First-principles data

Sr2CoPdO4 [I4/mmm] was studied in HSE06, where its computed smallest valence-to-conduction band separation at the same k-point equals 2.67 eV and its mass density equals 6.13 g cm⁻³.
MgCd2Te3 [Cc] was studied in HSE06, where its computed smallest valence-to-conduction band separation at the same k-point equals 2.15 eV.
Within HSE06, Sr2ZnGe2O7 [P-421m] is found to have a computed smallest valence-to-conduction band separation at the same k-point of 5.01 eV. As measured, it has a band gap of 4.31 eV (powder, 295 K, diffuse reflectance).
MgP2 [P43212] was studied in r²SCAN, where its computed smallest valence-to-conduction band separation at the same k-point equals 1.72 eV.
Within HSE06, Ag3(AsO4)2 [P1] is found to have a computed smallest valence-to-conduction band separation at the same k-point of 1.83 eV.
Within HSE06, SrBi6O4(PO4)4 [P-1] is found to have a computed smallest valence-to-conduction band separation at the same k-point of 5.01 eV, a computed energy gap including spin-orbit interaction of 4.39 eV and a computed minimum vertical band gap in the presence of SOC of 4.46 eV.
Sr2SnS3F2 [Pnma] was studied in HSE06, where its computed smallest valence-to-conduction band separation at the same k-point equals 3.28 eV.
C17H14N4S [P21] was studied in HSE06, where its computed smallest valence-to-conduction band separation at the same k-point equals 2.82 eV and its computed energy gap including spin-orbit interaction equals 2.82 eV.
P2-type sodium cobalt oxide was studied in r²SCANh, where its computed smallest valence-to-conduction band separation at the same k-point equals 3.34 eV, its mass density equals 5.12 g cm⁻³ and its ΔE vs. competing phases equals 13 meV per atom.
NaPbYF6 [P42nm] was studied in HSE06, where its computed smallest valence-to-conduction band separation at the same k-point equals 6.59 eV, its computed energy gap including spin-orbit interaction equals 6.04 eV and its computed minimum vertical band gap in the presence of SOC equals 6.04 eV.
Within HSE06, Bi2SeS2 [Pnma] is found to have a computed smallest valence-to-conduction band separation at the same k-point of 1.95 eV, a computed energy gap including spin-orbit interaction of 1.36 eV, a mass density of 6.65 g cm⁻³ and a ΔE vs. competing phases of 6 meV per atom.